Computed values

Compound, Symmetry, System, lab value, Functional, Result
tetragonal intermetallic Lu3Ru2Al, "P4/mmm, No. 123", -2.4% equibiaxial strain in (001), -, PBEsol+DMFT, electronic heat capacity coefficient γ 7.110 mJ/(mol K²)
tetragonal intermetallic RuIn3, "P42/mnm, No. 136", -, "heat capacity 100 J/(mol K) (single crystal, 300 K, specific heat)", DFT-r2SCAN, volume at 300 K 22.68 Å³/atom; density at 300 K 8.15 g/cm³; static bulk modulus 94 GPa; bulk modulus at 0 K 92 GPa; bulk modulus at 300 K 90 GPa; heat capacity at constant pressure at 300 K 96.8 J/(mol K)
tetragonal intermetallic Sc4Co3Al16, "P4/mmm, No. 123", -, -, "r2SCAN, harmonic", "vibrational entropy at 298 K by r2SCAN 522 J/(mol K); highest phonon at Γ without the LO shift by r2SCAN 416 cm⁻¹; most imaginary phonon (negative, or 0 if there is none) by r2SCAN 0 cm⁻¹; lowest optical phonon at Γ (negative if imaginary) by r2SCAN 108 cm⁻¹; mean phonon frequency by r2SCAN 258 cm⁻¹; zero-point energy by r2SCAN 47.9 meV per atom"
cubic iridium copper silicide (Ir2CuSi), "Fm-3m, No. 225", -, -, DFT-r2SCAN, energy above hull 67 meV/atom; cohesive energy 6.06 eV/atom; states at Fermi level 0.28 per eV per atom; unenhanced Sommerfeld coefficient 2.64 mJ/(mol K²); density 15.56 g/cm³; formation energy with spin-orbit coupling -0.332 eV/atom
tetragonal intermetallic Hf4Fe3Ir, "P4/mmm, No. 123", -, -, PBEsol+DMFT, electronic heat capacity coefficient γ 28.616 mJ/(mol K²)
beta-molybdenum monoboride (MoB), -, +1.2% equibiaxial strain in (100), unstrained MoB (phase not stated): Sommerfeld coefficient 2.32 mJ/(mol K²), PBEsol+DMFT, electronic heat capacity coefficient γ 2.394 mJ/(mol K²)
tetragonal intermetallic TiCoCu, "P4/nmm, No. 129", -, -, PBEsol+DMFT, electronic heat capacity coefficient γ 14.214 mJ/(mol K²)
monoclinic Ga4SiO8, "C2/m, No. 12", -, -, DFT-r2SCAN, vibrational entropy (50 K) 6 J/(mol K); vibrational entropy (100 K) 39 J/(mol K); vibrational entropy (200 K) 122 J/(mol K); vibrational entropy (298 K) 202 J/(mol K); vibrational entropy (600 K) 386 J/(mol K); vibrational entropy (1000 K) 541 J/(mol K)
vacancy-ordered double perovskite rubidium hexachlorozirconate (Rb2ZrCl6), "Fm-3m, No. 225", -, -, r2SCAN+rVV10, vibrational entropy (50 K) 74.7 J/(mol K); vibrational entropy (100 K) 167.4 J/(mol K); vibrational entropy (200 K) 293.4 J/(mol K); vibrational entropy (298 K) 376.2 J/(mol K); vibrational entropy (600 K) 529.2 J/(mol K); vibrational entropy (1000 K) 642.6 J/(mol K)
tetragonal intermetallic Ca2YPt2, "P4/mbm, No. 127", -, -, DFT-r2SCAN, energy above hull 96 meV/atom; cohesive energy 4.86 eV/atom; states at Fermi level 0.71 per eV per atom; unenhanced Sommerfeld coefficient 8.40 mJ/(mol K²); density 7.65 g/cm³; formation energy with spin-orbit coupling -0.898 eV/atom
Fe3CoPt4, Pmma, -, -, DFT-r2SCAN, energy above hull 23 meV/atom; cohesive energy 5.47 eV/atom; states at Fermi level 0.62 per eV per atom; unenhanced Sommerfeld coefficient 11.60 mJ/(mol K²); density 15.17 g/cm³; formation energy with spin-orbit coupling -0.281 eV/atom
monoclinic zirconium rhodium silicide (ZrRh2Si2), "P21/m, No. 11", -, -, DFT-r2SCAN, energy above hull 52 meV/atom; cohesive energy 6.18 eV/atom; states at Fermi level 0.33 per eV per atom; unenhanced Sommerfeld coefficient 3.90 mJ/(mol K²); density 7.63 g/cm³